First-principles data

Formula; Space group; System; Theory; Remark; Result; lab value
zinc-blende cuprous iodide; -; -; vdW-DF3-opt2; -; bulk modulus 44 GPa; bulk modulus = 36.6 GPa (powder, high-pressure neutron diffraction)
MgAg2Sn; P4/mmm; -; PBEsol; -; "lowest optical phonon at the zone centre (negative if imaginary) 76.19 cm⁻¹; resistivity from phonons at 300 K (in the basal plane) 7.291 μΩ cm; resistivity from phonons at 300 K (along c) 6.302 μΩ cm; electron-phonon coupling constant λ 0.360; electrons' mean free path at 300 K 15.31 nm"; -
AgGa3AsPSe2; Pmm2; 3 + 3 superlattice; HSE06; -; mean distance from P to its 4 nearest neighbours 2.380 Å; -
ScPdPt2; P4/mmm; -; r2SCAN; -; "mean Bader charge (Sc) 1.70 e; mean Bader charge (Pd) -0.31 e; mean Bader charge (Pt) -0.70 e"; -
ordered Ga0.4Al0.6Sb; I-4m2; -; PET-MAD-S 1.6 (machine-learned potential); -; volume 29.3 Å³ per atom; -
Ca3PdPt8; R3m; -; r2SCAN; -; formation energy -0.81 eV per atom; -
Fd-3m LuRh2(100) on I-42m Cu2WS4(001); -; -; r²SCAN+rVV10; this method failed a lab check: work of separation; work of separation 1.81 J/m²; -
Ni3VO5; P6_3/mmc; -; r²SCAN+U; -; volume 9.7 Å³ per atom; -
Al2(HPO3)3; P63/m; -; r2SCAN; -; electron effective mass 2.40 electron masses; -
RuIrO4; Cmmm; -; r2SCAN; -; states at the Fermi level 0.35 per eV per atom; -
C6H16Cl2GeN8; C2/c; -; r²SCAN+rVV10; -; formation energy -0.11 eV per atom; -
Cs6ZnFeO5; Cm; -; r²SCAN+U+rVV10; -; hole mass (along [101]) 18 m_e; -
MnGa3; Pnma; -; r2SCAN; metallic, and in good metals electrons carry most of the heat; "bulk over shear modulus 1.28; longitudinal sound speed 4.37 km/s; transverse sound speed 2.71 km/s; mean sound speed 2.98 km/s; Debye temperature 354 K; minimum lattice thermal conductivity 0.86 W/(m K)"; -
orthorhombic distrontium silicide; -; -; r2SCAN; -; "mean on site force constant (Sr) 57 N/m; mean on site force constant (Si) 62 N/m"; -
Mg2Pd4Ga3; C2/m; -; r2SCAN; -; bulk modulus 105 GPa; -
hexagonal TbH3O3; -; (0001)-oriented surface, 7.0 Å film; HSE06; -; largest spin moment on one atom 5.894 μB; -